formula; symmetry; experimental value; method; remark; volume [Å³ per atom]
Li2W2O7; P-1; volume = 12.26 Å³/atom (diffraction); r2SCAN; -; 12.4
Pd2BaGe; R-3m; -; r2SCAN; -; 23.5
CuYSe2; P21/c; -; r2SCAN; -; 21.1
ScPd2Si; Cmcm; -; r2SCAN; -; 15.9
CdCuAgSiSe4; I-4; -; r2SCAN+D3(BJ)-ATM; -; 23.6
NiGe3Se2Te2; Cm; -; PBEsol; -; 21.1
Ba2OTe; P4/nmm; volume = 31.49 Å³/atom (200 K, diffraction); r2SCAN; -; 37.1
Au8Ag3Pd; P-1; -; r2SCAN; -; 17.2
Cu8Zn3; C2/m; -; r2SCAN; -; 12.0
La2GeMoO8; I-4; -; r2SCAN; -; 13.7
GaIn3P2Sb2; C2; -; MACE-MPA-0 (machine-learned potential); -; 29.1
Al3ScB4O12; C2; -; r2SCAN; -; 7.8
PbCs2F6; Fm-3m; -; PBEsol; -; 21.9
Co2LaBC; Cmcm; -; r2SCAN; -; 12.8
SnFe3U2; P63/mmc; -; PBEsol; doubtful; 15.7
MgY2Cu; P4mm; -; AM05; -; 23.5
AgNi4Pt5; P4/mmm; -; PET-OMat-S (machine-learned potential); -; 14.0
ScCaB4; P6/mmm; -; optB88-vdW; -; 11.0
Sr6SiGeO2; Imm2; -; HSE06; -; 25.6
Ce2KS4; Pnma; -; r2SCAN+rVV10; -; 26.7
ScAg2S2Cl; P-3m1; -; r2SCAN; -; 22.3
ScAgTe2; P-4m2; -; PBEsol; -; 32.7
Li2Mg3VMo6N12; P-31m; -; r2SCAN; -; 9.4
Hg2SeTe; I212121; -; SevenNet-l3i5+D3(BJ) (machine-learned potential); -; 32.1